{"compound": "film of NbPd3 (112) [I4/mmm] on dinickel silicide (001) [Pnma]", "method": "r2SCAN+rVV10", "work of separation [J/m2]": 3.97, "minimum atom–atom distance between film and substrate [Å]": 2.33, "work function difference (NbPd3 minus Ni2Si) [eV]": -0.09}
{"compound": "AgC2Na", "space_group": "P4/mmm", "method": "PET-OMAD-S (machine-learned potential)", "lowest Γ-point phonon frequency excluding acoustic modes (imaginary reported as negative) [cm-1]": 82.65}
{"compound": "Pt3S3SeTe2", "space_group": "P3m1", "system": "biaxially strained by -1.2% in the (0001) plane", "method": "rVV10", "remark": "without LO-TO splitting", "highest Γ-point phonon frequency [cm-1]": 291}
{"compound": "CSbScY2", "space_group": "P4/mmm", "method": "r2SCAN", "average atomic basin volume of yttrium from Bader analysis [Å^3]": 16.5, "average atomic basin volume of scandium from Bader analysis [Å^3]": 12.9, "average atomic basin volume of carbon from Bader analysis [Å^3]": 18.9, "average atomic basin volume of antimony from Bader analysis [Å^3]": 43.2}
{"compound": "SnTa5", "space_group": "Cmmm", "method": "r2SCAN", "theoretical electronic band gap [eV]": 0.0}
{"compound": "ordered CdSe0.5Te0.5", "space_group": "P3m1", "method": "HISS+SOC", "theoretical electronic band gap [eV]": 1.0}
{"compound": "Cu2HgSe2SiTe2", "space_group": "C2", "method": "r2SCAN with spin–orbit coupling", "remark": "The undoped crystal's own electrons and holes change the coefficient by 10 μV/K or more up to 10¹⁹ per cm³ at 600 K and up to 10²⁰ at 900 K, and the second set's often at heavier doping and lower temperature too. Those values, of which some even have their sign reversed, hang on the gap, and on giving electrons and holes the same relaxation time. r2SCAN usually makes a gap too narrow. HSE06 gives these bands a gap of 0.76 eV", "largest principal value of the undoped σ/τ tensor at room temperature [×10¹⁸ per Ω m s]": 0.026, "largest principal value of the undoped σ/τ tensor at 600 K [×10¹⁸ per Ω m s]": 0.42, "largest principal value of the undoped σ/τ tensor at 900 K [×10¹⁸ per Ω m s]": 1.6, "undoped electrical conductivity over relaxation time along the second principal axis at room temperature [×10¹⁸ per Ω m s]": 0.018, "undoped electrical conductivity over relaxation time along the second principal axis at 600 K [×10¹⁸ per Ω m s]": 0.36, "undoped electrical conductivity over relaxation time along the second principal axis at 900 K [×10¹⁸ per Ω m s]": 1.6}
{"compound": "Ca9CdO10", "space_group": "C2/m", "system": "H(i) center", "method": "DD-RSH-CAM", "transition level ε(+/−) measured from the VBM [eV]": 4.81, "transition level ε(+/−) measured down from the CBM [eV]": 1.69}
{"compound": "CdMg2Te3", "space_group": "Imm2", "system": "temperature: 600, bands: hse06, carriers: electrons, doping: 19", "method": "phonons at Γ and the response to a field (r2SCAN+rVV10)", "AMSET input static dielectric constant ε_0": 8.1, "effective polar optical phonon energy ħω_po [meV]": 27}
{"compound": "MoO6Y2", "space_group": "I4_1/acd", "method": "r2SCAN", "principal EFG component V_zz at the Y site [×10²¹ V/m²]": 5.26, "asymmetry parameter η of the Y EFG tensor": 0.53, "principal EFG component V_zz at the Mo site [×10²¹ V/m²]": -12.3, "asymmetry parameter η of the Mo EFG tensor": 0.00, "modulus of the molybdenum nuclear quadrupole coupling e²Qq/h [MHz]": 6.56, "highest ν_NQR(Mo) [MHz]": 1.97}
{"compound": "VSb3(PO4)6", "space_group": "R3", "method": "r2SCAN+U", "vanadium 3d occupation number per atom": 3.0, "mean energy of the filled vanadium 3d states measured from the valence band edge [eV]": -2.15, "antimony 5s occupation number per atom": 0.6, "mean energy of the filled antimony 5s states measured from the valence band edge [eV]": -12.36, "antimony 5p occupation number per atom": 1.1, "mean energy of the filled antimony 5p states measured from the valence band edge [eV]": -8.91}
{"compound": "tetragonal barium tungstate", "system": "300 K", "method": "r2SCAN", "lattice thermal conductivity (κ_l) along [100] [W m⁻¹ K⁻¹]": 2.6, "κ_lat (b axis) [W m⁻¹ K⁻¹]": 2.6, "κ_L,c [W m⁻¹ K⁻¹]": 2.2, "expt.": "thermal conductivity = 2.324 W/(m K) (single crystal, in the basal plane, 323.15 K, laser flash diffusivity with measured specific heat and density), thermal conductivity = 2.256 W/(m K) (single crystal, along c, 323.15 K, laser flash diffusivity with measured specific heat and density)"}